First-principles data

[r²SCAN+rVV10] Na3Li2Br3Cl2 (I4/mmm): m_e* = 0.39 m0
[GGA-PBEsol] Mg2SrP2O8 (R-3, no. 148) (remark: doubtful): directional harmonic mean hole mass ⟨1/m_h*⟩⁻¹ = 2.281 m0
[GGA-PBEsol] Ba4N2Se (Cmcm, no. 63): min. optical phonon freq. at Γ (imag. as negative) = -115.3 cm^-1
[r²SCAN shifted to the HSE06 gap] NpBiRb2O6 (Fm-3m, no. 225): long-wavelength refractive index = 2.31, ε_inf = 5.34, refractive index at 589 nm = 2.46, photon energy hν at the 1 per micron onset of direct absorption = 3.20 eV, calculated absorption edge offset above E_g = 0.93 eV, photon energy hν at the 10 per micron onset of direct absorption = 3.84 eV
[r²SCAN+rVV10] C16H11BrI2Te (P-1, no. 2): centroid of the occupied Te 5p PDOS (E_VBM = 0) = -4.08 eV, 5p orbital population per I atom (occupied states) = 5.4, centroid of the occupied I 5p PDOS (E_VBM = 0) = -0.99 eV, 4p orbital population per Br atom (occupied states) = 5.0, centroid of the occupied Br 4p PDOS (E_VBM = 0) = -3.09 eV
[r²SCAN + spin-orbit coupling] SnHg3Te2F6 (P-3m1, no. 164): valence-band spin-splitting energy = 0.00 meV, k-linear spin-splitting coefficient of the valence band = 0.00 eV Å, conduction-band spin splitting = 0.00 meV, conduction-band spin-splitting coefficient α = 0.00 eV Å
[r²SCAN+U] CaV2O9P2 (Pnma, no. 62): calculated lowest direct bandgap = 0.92 eV
[r²SCAN+rVV10] ZnTe (F-43m, no. 216): formation energy = -0.53 eV atom⁻¹ [measured: formation enthalpy -119.2 kJ/mol (experimental value from handbooks)]